First-principles data

We ran r²SCAN, harmonic, at constant volume on LiLaSiO4 (I-4) and found that its harmonic heat capacity C$_V$ at 298 K (r2SCAN) is 120.4 J/(mol K). We ran PET-MAD, anharmonic (SCPH), at 300 K, on a structure that the potential relaxed and DFT didn't on NaInSnO$_4$ (Imma) (temperature: 300) and found that its V(300 K) from SCPH with an ML potential is 13.80 Å³ per atom and its MLP-based SCPH phonon entropy S$_{ph}$ at 300 K is 135.8 J/(mol K). We ran PBEsol, quasi-harmonic to first order, at constant pressure on LaAcC$_4$ (C2/m) and found that its PBEsol specific heat at constant pressure at 300 K is 121.2 J/(mol K). When TlCu$_3$Te$_3$ (Fmmm) is calculated with a learned potential, quasi-harmonic to first order, at constant pressure, on a structure that the potential relaxed and DFT didn't, the molar heat capacity C$_p$ at 300 K using a machine-learning force field is 172.2 J/(mol K). We ran PBEsol on YAu$_2$ (I4/mmm) and found that its entropy (298.15 K) is 136.29 J/(mol K). When Be (P63/mmc) is measured, the Sommerfeld coefficient is 0.17 mJ/(mol K²) (from the heat capacity). When Be (P-3m1) is calculated with r²SCAN with the coupling to phonons, the γ (r2SCAN) is 0.11 mJ/(mol K²). When YCd (Pm$\bar{3}$m) is calculated with PET-OMAD-S (machine-learned potential), the coefficient of linear expansion at 300 K averaged over the three principal axes is 14.66 ppm/K, the overall Grueneisen parameter (T = 300 K) is 1.573, the isobaric heat capacity C$_p$ at T = 300 K is 49.90 J/(mol K) and the entropy (298.15 K) is 91.12 J/(mol K). When niobium diphosphide (NbP$_2$) (C2/m) is calculated with PBEsol, the frequency of the lowest Γ-point optical mode (negative values denote imaginary frequencies) is 166.1 1/cm, the coefficient of linear expansion at 300 K averaged over the three principal axes is 5.191 ppm/K, the overall Grueneisen parameter (T = 300 K) is 1.132, the isobaric heat capacity C$_p$ at T = 300 K is 64.23 J/(mol K) and the entropy (298.15 K) is 62.55 J/(mol K).